First-principles data

Crystal, Space group, Case, Theory, Remark, Result, experiment
NbS₄Sn, P3̄m1, -, LAK, doubtful: it includes the strain energy of another functional's geometry, heat of formation -0.8 eV atom⁻¹, -
tetragonal lead titanium oxide, -, (001)-plane biaxial strain: +2%, r2SCAN, doubtful, me* 0.85 mₑ, -
chalcopyrite cadmium germanium diphosphide, -, -, r2SCAN, -, mean atomic volume 22 Å³/atom, volume 22.15 Å³/atom (diffraction)
CaMnSSe, Cm, uniaxially strained by -1.6% along [100], PBEsol, -, maximum site-projected spin moment 4.139 Bohr magnetons; ΔE vs. the undeformed cell 1.455 meV/atom; uniaxial normal stress (compression negative) -1.343 GPa, -
AlAsB₂P₂, I4̄m2, uniaxially strained by +1% along [001], WC, -, ΔE vs. the undeformed cell 0.917 meV/atom; uniaxial normal stress (compression negative) 2.112 GPa, -
ordered Cs₀.₅Rb₀.₅Br₃, P2₁, -, r2SCAN, -, mean atomic volume 39 Å³/atom, -
KRu2Ge2, Fddd, -, r2SCAN, -, ρ 6.09 g/cm³; energy above the convex hull of competing phases 84 meV/atom; cohesive energy of the solid 4.38 eV atom⁻¹; density of states at the Fermi energy 0.45 per eV per atom, -
AsSiTa, P4/nmm, "(1 0 0) face, t_film = 7.0 Å", PBEsol, -, DOS near EF (about ±0.2 eV) 0.639 states/eV per atom, -
rock-salt SnTe, Fm-3m, -, r2SCAN, -, mean atomic volume 32 Å³/atom, volume 31.45 Å³/atom (diffraction)
Pt₃Sc₂Ti, P4/mmm, -, r2SCAN, -, ρ 11.67 g/cm³; cohesive energy of the solid 6.10 eV atom⁻¹; density of states at the Fermi energy 0.731 per eV per atom, -
CdMn₃S₄, Pmn2₁, -, r2SCAN, -, calculated minimum direct band gap 2.27 eV, -
MnSe₂Zn, Pmc2₁, -, r²SCAN+rVV10, -, mean atomic volume 24 Å³/atom, -